Task: estimate the r2SCAN result for aluminium phosphate (AlPO4) (P6_3mc, #186).
Answer: average high-frequency dielectric constant ε∞ 1.95
As measured, AlPO4 (P3221) has an electronic permittivity of 2.35 (along c, optical value quoted from Weber's handbook).

Task: estimate the r2SCAN result for LiSr3TaO6 (R-3c).
Answer: average high-frequency dielectric constant ε∞ 3.70, isotropic average of the static dielectric tensor 19.6, mean polar phonon frequency 64 meV and mean phonon energy 35 meV

Task: estimate the r2SCAN result for Bi2Sr2O5 (Ima2, #46).
Answer: average high-frequency dielectric constant ε∞ 4.85

Q: What does r2SCAN give for Al4ThC4 (I4/m, #87)?
A: The average high-frequency dielectric constant ε∞ is 11.62.

Task: estimate the r²SCAN+rVV10 and r²SCAN result for CdHgS2 (I-42d, #122).
Answer: average high-frequency dielectric constant ε∞ 7.30